[r2SCAN+U+rVV10] LiCoVO4 (Imma): mass density = 4.31 g/cc, formation energy ΔEcp relative to the most competing phases = -7 meV atom⁻¹; vs measured: LiCoVO4 (spinel, Fd-3m): density 4.238 g/cm³ (X-ray density)
[r2SCAN+rVV10] rhombohedral KSbF6 (R-3): mass density = 4.02 g/cc, formation energy ΔEcp relative to the most competing phases = -247 meV atom⁻¹, cohesive energy = 3.95 eV per atom; vs measured: KSbF6 (cubic, Ia-3): density 3.457 g/cm³
[r2SCAN+U] monoclinic lithium cobalt oxide Li3Co5O8 (P2/m): mass density = 5.45 g/cc, formation energy ΔEcp relative to the most competing phases = 67 meV atom⁻¹
[DFT-PBEsol] defect chalcopyrite CdGa2Se4 (I-4): mass density = 5.330 g/cc, nearest-neighbor distance averaged over all atoms = 2.453 Å, a-axis lattice constant = 5.728 Å, c-axis length = 10.78 Å, ⟨dNN⟩ (Se site, 3-fold coordination) = 2.495 Å; vs measured: density 5.32 g/cm³ (defect chalcopyrite), a = 5.743, c = 10.756 Å (structure refinement)
[DFT-PBE] K2NiAs2 (Cmcm): mass density = 3.62 g/cc, formation energy ΔEcp relative to the most competing phases = 167 meV atom⁻¹, cohesive energy = 2.75 eV per atom, N(EF) = 0.79 per eV per atom
[DFT-PBE] Au3Al4 (I-43d): mass density = 9.51 g/cc, cohesive energy = 3.58 eV per atom, N(EF) = 0.30 per eV per atom
[DFT-PBEsol] cubic vanadium niobium nitride V3NbN4 (Pm-3m): mass density = 6.908 g/cc, nearest-neighbor distance averaged over all atoms = 2.085 Å, a-axis lattice constant = 4.170 Å, ⟨dNN⟩ (V site, 6-fold coordination) = 2.085 Å
[DFT-r2SCAN] orthorhombic niobium manganese boride NbMn2B4 (Immm): mass density = 6.58 g/cc, formation energy ΔEcp relative to the most competing phases = -14 meV atom⁻¹, cohesive energy = 5.98 eV per atom, N(EF) = 0.25 per eV per atom
[r2SCAN+rVV10] wurtzite-derived Mg2SbN3 (Cmc21): mass density = 4.38 g/cc, formation energy ΔEcp relative to the most competing phases = -32 meV atom⁻¹, cohesive energy = 4.05 eV per atom
[r2SCAN+U+rVV10] tetragonal Rb2MnICl3 (I4mm): mass density = 3.45 g/cc, formation energy ΔEcp relative to the most competing phases = 5 meV atom⁻¹
[DFT-r2SCAN] monoclinic AlPO4 (C2): mass density = 1.96 g/cc, cohesive energy = 5.90 eV per atom; vs measured: AlPO4 (trigonal, P3121): density 2.556 g/cm³ (single crystal, 298 K)
[r2SCAN+rVV10] NaAlF4 (Cmcm): mass density = 2.99 g/cc, formation energy ΔEcp relative to the most competing phases = 7 meV atom⁻¹, cohesive energy = 5.04 eV per atom
[DFT-r2SCAN] perovskite CaMoO3, no spin: mass density = 5.21 g/cc, cohesive energy = 5.82 eV per atom, N(EF) = 0.50 per eV per atom; vs measured: CaMoO3 (perovskite type, Pnma): density 5.171 g/cm³ (X-ray cell volume)
[DFT-r2SCAN] monoclinic SrZn(SCN)4 (C2): mass density = 2.14 g/cc, formation energy ΔEcp relative to the most competing phases = 282 meV atom⁻¹, cohesive energy = 4.84 eV per atom
[DFT-r2SCAN] CuMnO2 (C2/m): mass density = 5.46 g/cc, cohesive energy = 4.72 eV per atom; vs measured: density 5.3 g/cm³ (crednerite)
[r2SCAN+rVV10] orthorhombic thallium gold sulfide TlAuS (Imma): mass density = 8.68 g/cc, formation energy ΔEcp relative to the most competing phases = 203 meV atom⁻¹, cohesive energy = 3.19 eV per atom, N(EF) = 0.23 per eV per atom
[r2SCAN+rVV10] monoclinic lithium protactinium selenide Li3PaSe4 (C2/m): mass density = 5.45 g/cc, cohesive energy = 4.32 eV per atom
[DFT-PBE] wurtzite LaN (P63mc): mass density = 5.74 g/cc, cohesive energy = 6.04 eV per atom; vs measured: LaN (Fm-3m): density 6.73 g/cm³, cohesive energy 1205 kJ/mol, or 6.244 eV per atom (heats of formation)
[DFT-r2SCAN] BaTiGe3O9 (P-6c2): mass density = 4.42 g/cc, formation energy ΔEcp relative to the most competing phases = 17 meV atom⁻¹, cohesive energy = 5.54 eV per atom
[r2SCAN+rVV10] orthorhombic manganese cobalt silicide Mn2CoSi (Pnma): mass density = 6.89 g/cc, cohesive energy = 4.37 eV per atom, N(EF) = 0.60 per eV per atom
[r2SCAN+rVV10] triclinic Cu2O(SO4) (P-1): mass density = 4.29 g/cc, formation energy ΔEcp relative to the most competing phases = 24 meV atom⁻¹, cohesive energy = 4.32 eV per atom; vs measured: Cu2O(SO4) (dolerophanite, C2/m): density 4.171 g/cm³ (298 K, X-ray density, X-ray diffraction)
[r2SCAN+rVV10] tetragonal LaTeCl (P4/nmm): mass density = 5.89 g/cc, formation energy ΔEcp relative to the most competing phases = -24 meV atom⁻¹, cohesive energy = 5.05 eV per atom
[DFT (LDA)] rhombohedral lanthanum iridium iodide La2IrI (R-3m): mass density = 8.28 g/cc, N(EF) = 0.36 per eV per atom
[DFT-PBEsol] cubic Rb (Im-3m), +0.8% biaxial strain in the (001) plane (remark: doubtful: the k-mesh, or the interpolation on it, may be too coarse): mass density = 1.644 g/cc, nearest-neighbor distance averaged over all atoms = 4.823 Å, distance from rubidium to the closest atom in its first coordination shell = 4.823 Å, maximum first-shell Rb–neighbour separation r_max = 4.823 Å, ε⊥ (normal to the (001) plane) = -1.805 %; vs measured: unstrained Rb (cubic, Im-3m): density 1.53 g/cm³